Laboratory data

AlCuS2 (I-42d, 16 atoms per cell, diffraction) by measurement -> volume of the conventional unit cell 297.1 Å³, or 18.57 Å³ per atom
La (γ, Im-3m, 2 atoms per cell, high-temperature phase, above 1134 K) by measurement -> volume of the conventional unit cell 77.09 Å³, or 38.55 Å³ per atom